Simulation summary

SrGa2O4 (P21/c), electrons by HSE06+SOC → thermopower at 600 K for a doping level of 1e+18 cm⁻³ -456 μV/K, thermopower at 600 K for a doping level of 1e+19 cm⁻³ -262 μV/K, thermopower at 600 K for a doping level of 1e+20 cm⁻³ -99 μV/K
K₂CaSi₂O₅(CO₃) (P6₃22, hexagonal) by r2SCAN → ab-plane hole mass 1.0 m_e
Ba3Dy4O9 (R32), O vacancy, site 9d at 0.56 0 0 by r2SCAN with HSE06 band edges (remark: further charges may be stable; The perfect crystal gains by a distortion that a defect or a carrier set off in another calculation, so it is probably unstable at 0 K, and these numbers are for the undistorted form) → no. of unpaired e⁻ (charge +2) 0.00, no. of unpaired e⁻ (charge +1) 1, no. of unpaired e⁻ (charge 0) 0.00
LaPd₄Sn₂ (P4₂/mnm, tetragonal), (100) face, 8.0 Å film by HSE06 → work function φ 3.77 eV
Ag2HP3O9 (P-1) by r2SCAN → calculated Eg 2.60 eV
HoAgPb (P63mc), (10-10) surface, ending in AgPb over 2 Ho by r2SCAN → direction-averaged surface stress (tensile positive) 1.5 N/m
La₂Pd₂Zn₃ (C2/m, monoclinic) by r2SCAN → formation energy per atom -0.63 eV atom⁻¹
wurtzite MgSe (P63mc) by r2SCAN+rVV10 → high-frequency edge of the phonon DOS 347 cm⁻¹, frequency of the uppermost LO branch as q → 0 347 cm⁻¹, ⟨ωph⟩ 192 cm⁻¹, θD (from mean phonon frequency) 369 K, width of the widest forbidden frequency range between phonon bands 95 cm⁻¹, ZPE 35.8 meV per atom
Nb₂IrTe₆ (C2/m, monoclinic) by r2SCAN+rVV10 → minimum iridium–tellurium bond distance d_min 2.64 angstrom, minimum niobium–tellurium bond distance d_min 2.75 angstrom
FePdPtAu (P4mm, tetragonal) by r2SCAN → 400–700 nm absorption cross section per volume of a sphere in water in the small-particle limit 14 μm²/μm³, 700–1350 nm absorption cross section per volume of a sphere in water in the small-particle limit 4.6 μm²/μm³
Sc4AgAuGa2 (R-3m) by r2SCAN → mean Sc Bader volume 11.8 Å3, mean Ag Bader volume 25.8 Å3, mean Au Bader volume 29.7 Å3, mean Ga Bader volume 26.0 Å3
TiRu₄Al₃ (I4/mmm, tetragonal) by r2SCAN → wavelength of the reflectance dip 600 nm, dip reflectivity R_dip 37 %
KBa₂O₆I (R-3, rhombohedral) by SevenNet-l3i5 (machine-learned potential) → formation energy per atom -1.78 eV atom⁻¹
Ti5Al2 (C2/m), at 12 GPa by PBEsol → min. optical phonon freq. at Γ (imag. as negative) 169.3 cm⁻¹
La2AlGaO6 (R-3) by HSE06 → formation energy per atom -3.17 eV atom⁻¹
Hf2Pd4ZnAl (P-3m1) by r2SCAN → unsigned quadrupole coupling constant (QCC) of Zn 20.0 MHz, max. NQR freq. (Zn) 6.00 MHz, Vzz(Al) 3.90 ×10²¹ V/m², (Vxx − Vyy)/Vzz at the Al site 0.00, unsigned quadrupole coupling constant (QCC) of Al 13.8 MHz, max. NQR freq. (Al) 4.15 MHz
Mg₂Sn₂As₃P (C2, monoclinic) by r2SCAN+SOC → Seebeck coefficient along the most conductive principal axis at 600 K without doping -521 μV/K, Seebeck coefficient along the most conductive principal axis at 900 K without doping -333 μV/K, S (undoped, second-best conducting axis, 600 K) -686 μV/K, S (undoped, second-best conducting axis, 900 K) -430 μV/K, Seebeck coefficient α without doping (third most conductive axis, T = 600 K) -779 μV/K, Seebeck coefficient α without doping (third most conductive axis, T = 900 K) -474 μV/K
SrCl₂ (P4₂/mnm, tetragonal) by r2SCAN → calculated direct band gap 5.959 eV [expt.: SrCl2 (Fm-3m): band gap = 7.5 eV (Cl K and L2)]
beta-Si3N4 (P63/m), Hf on Si's site next to P on Si's site by r2SCAN → metastable (+/0) charge transition level above the VBM 3.32 eV, metastable (0/-) charge transition level above the VBM 2.81 eV, metastable (-/2-) charge transition level above the VBM 4.21 eV, metastable (2-/3-) charge transition level above the VBM 3.75 eV, metastable (3-/4-) charge transition level above the VBM 4.65 eV
ScTaCo4 (F-43m) by r2SCAN → average spin moment per Co atom including induced moments 1.06 Bohr magnetons
MgZn₂Cl₆ (C2/m, monoclinic), -2.25% biaxial strain in the (001) plane by HSE06+BSE → binding energy of the first direct exciton 1.011 eV, real part of the complex refractive index at 589 nm with excitonic effects 1.968
K₂Sr₂AsP (P-4m2, tetragonal) by r2SCAN+D3(BJ) → calculated direct band gap 1.574 eV
YFe₂Al₂B (P4/mmm, tetragonal) by r2SCAN → Vzz(Y) -3.58 ×10²¹ V/m², (Vxx − Vyy)/Vzz at the Y site 0.14, Vzz(Fe) -4.14 ×10²¹ V/m², (Vxx − Vyy)/Vzz at the Fe site 0.68, Vzz(Al) -0.77 ×10²¹ V/m², (Vxx − Vyy)/Vzz at the Al site 0.02
TaCr₂Mn (F-43m, cubic), -1.2% biaxial strain in the (111) plane by HSE06 (remark: without LO-TO splitting) → highest phonon wavenumber at q = 0 (without LO–TO splitting) 316 cm⁻¹
BaAl2O4 (P6322) by vdW-DF-cx → calculated Eg 4.14 eV [expt.: BaAl2O4 (P63): optical gap = 6.5 eV (roughly, at 10 K, by ultraviolet excitation spectroscopy, on a powder)]
Zn₂HgSbI₃ (Pm, monoclinic) by r2SCAN → volume per atom 38.1 Å³/atom
Tl₂SrV₃F₁₂ (C2/m, monoclinic) by r2SCAN+U → Vzz(Tl) -10.6 ×10²¹ V/m², (Vxx − Vyy)/Vzz at the Tl site 0.23, Vzz(Sr) -6.85 ×10²¹ V/m², (Vxx − Vyy)/Vzz at the Sr site 0.61, unsigned quadrupole coupling constant (QCC) of Sr 50.5 MHz, max. NQR freq. (Sr) 8.16 MHz
NbTe₃ (Cmcm, orthorhombic) by r2SCAN+rVV10 → density of states at the Fermi level 0.35 per eV per atom
NiPd₂Sb₄ (C2/m, monoclinic) by r2SCAN → mean Ni Bader volume 12.9 Å3, mean Pd Bader volume 19.2 Å3, mean Sb Bader volume 23.7 Å3
2H-CuGaO₂ by r2SCAN+SOC → r2SCAN band gap with spin-orbit coupling 1.31 eV [expt.: CuGaO2 (delafossite): optical gap = 3.6 eV (direct absorption edge)]
non-crystalline Ca₇₀Mg₅P₅Zr₂₀ by r2SCAN (remark: a learned potential made the glass; the alloy has partly unmixed; this method failed its lab check) → total thermal conductivity λ at T = 100 K 2.27 W/(m K), total thermal conductivity λ at T = 150 K 3.26 W/(m K), total thermal conductivity λ at T = 200 K 4.24 W/(m K), total thermal conductivity λ at T = 250 K 5.21 W/(m K), total thermal conductivity λ at T = 400 K 8.11 W/(m K), total thermal conductivity λ at T = 500 K 10.0 W/(m K)
Y₃GaN₂ (P6₃/mmc, hexagonal) by r2SCAN → imaginary dielectric function ε2 (interband only) at 0.5 eV 13, imaginary dielectric function ε2 (interband only) at 0.75 eV 11, imaginary dielectric function ε2 (interband only) at 1 eV 9.2, imaginary dielectric function ε2 (interband only) at 1.25 eV 17, imaginary dielectric function ε2 (interband only) at 1.5 eV 15, imaginary dielectric function ε2 (interband only) at 2 eV 9.3